Simulation summary

Within GGA-PBEsol, LaTlInBiSe<sub>4</sub> in P2/m is found to have a volume of 29.6 Å³/atom.
MgZn<sub>6</sub>O<sub>7</sub> in R3 was studied in HSE, where its volume equals 11.9 Å³/atom.
K<sub>3</sub>InBr<sub>4</sub> in I4/mmm (+2.4% (001) biaxial strain) was studied in PET-OMat-S (machine-learned potential), where its volume equals 39.2 Å³/atom.
Ra<sub>2</sub>SrOsO<sub>6</sub> in I4/m was studied in r²SCAN, where its volume equals 16.2 Å³/atom.
Mg<sub>4</sub>S<sub>2</sub>SeTe in Pm was studied in PBEsol+D3(BJ), where its volume equals 25.4 Å³/atom.
NaZnPbSb in F-43m was studied in GGA-PBEsol, where its volume equals 26.1 Å³/atom.
Ga<sub>8</sub>Bi<sub>3</sub>Sb<sub>5</sub> in Pm was studied in r2SCAN+rVV10, where its volume equals 29.5 Å³/atom.
AcAgHg in P-6m2 was studied in r²SCAN, where its volume equals 27.9 Å³/atom.
CrB-type tungsten monoboride (uniaxially strained by +1.2% along [010]) was studied in HSE, where its volume equals 10.3 Å³/atom. When unstrained WB (I41/amd) is measured, the volume is 10.27 Å³/atom (diffraction).
Ba<sub>2</sub>V<sub>3</sub>O<sub>9</sub> in P2<sub>1</sub> (uniaxially strained by +0.75% along [001]) was studied in PET-OMat-S (machine-learned potential), where its volume equals 16.0 Å³/atom. Experiment gives unstrained Ba2V3O9 (P21) a volume of 14.70 Å³/atom (diffraction).
Within r²SCAN, EuCdGeS<sub>4</sub> in Ama2 is found to have a volume of 24.0 Å³/atom.
AlPdNiIn in F-43m was studied in HSEsol, where its volume equals 14.4 Å³/atom.
Within r²SCAN, Sc<sub>3</sub>C<sub>4</sub> in Cmcm is found to have a volume of 12.1 Å³/atom.
Ba<sub>4</sub>RhAsBr<sub>2</sub> in P2/m was studied in r2SCAN+D3(BJ), where its volume equals 36.3 Å³/atom.
Rh<sub>5</sub>Sn<sub>7</sub> in I4mm was studied in r²SCAN, where its volume equals 19.7 Å³/atom.
Pb4Cd2TeSSe4 in C2 (under biaxial strain of -0.8% in the (100) plane) was studied in r²SCAN, where its volume equals 27.6 Å³/atom.
Ga<sub>4</sub>BAs<sub>5</sub> in R3m (uniaxially strained by -0.5% along [11-20]) was studied in r2SCAN+D4, where its volume equals 20.6 Å³/atom.
Ag<sub>3</sub>CuBr<sub>8</sub> in R-3m was studied in vdW-DF2, where its volume equals 28.3 Å³/atom.
Within PET-OMat-S (machine-learned potential), HfTaW<sub>2</sub>Si<sub>2</sub> in Fmm2 is found to have a volume of 15.8 Å³/atom.
In<sub>7</sub>GaSi<sub>8</sub>O<sub>28</sub> in C2 was studied in r2SCANh, where its volume equals 11.7 Å³/atom.
Within r²SCAN, CdTaSbO<sub>6</sub> in P-31c is found to have a volume of 12.9 Å³/atom.
Sn<sub>3</sub>Bi<sub>2</sub> in P-3m1 was studied in r2SCAN+rVV10, where its volume equals 35.1 Å³/atom.
Within rev-vdW-DF2, Cs3Bi2Br9 in P-3m1 (+3% biaxial strain in the (0001) plane) is found to have a volume of 40.7 Å³/atom. As measured, unstrained Cs3Bi2Br9 (P-3m1) has a volume of 38.79 Å³/atom (diffraction).
RbTlZn2Sb2 in P-3m1 was studied in r²SCAN, where its volume equals 31.4 Å³/atom.
dicobalt germanide in Fm-3m was studied in PET-OMat-S (machine-learned potential), where its volume equals 13.4 Å³/atom.
Within r²SCAN, SnPb<sub>12</sub>Si in R3m is found to have a volume of 39.8 Å³/atom.
Mg<sub>4</sub>NiPtS<sub>8</sub> in C2/m (uniaxially strained by -0.8% along [100]) was studied in r²SCAN, where its volume equals 19.3 Å³/atom.
Within r2SCANh, BiTa7O19 in P-6c2 is found to have a volume of 12.4 Å³/atom. Measurements on BiTa7O19 (P-6c2) find a volume of 12.43 Å³/atom (diffraction).
Pb2HgCl6 in Pnnm was studied in r2SCAN+rVV10, where its volume equals 30.5 Å³/atom.
Within HSE, Na2LiBi in P63/mmc is found to have a volume of 27.2 Å³/atom.
La<sub>2</sub>C<sub>2</sub>N<sub>4</sub>BrCl in Pm (1/1 superlattice) was studied in GGA-PBEsol, where its volume equals 16.0 Å³/atom.
Within r2SCAN+SOC, HfZrHg<sub>2</sub> in P4mm is found to have a volume of 21.2 Å³/atom.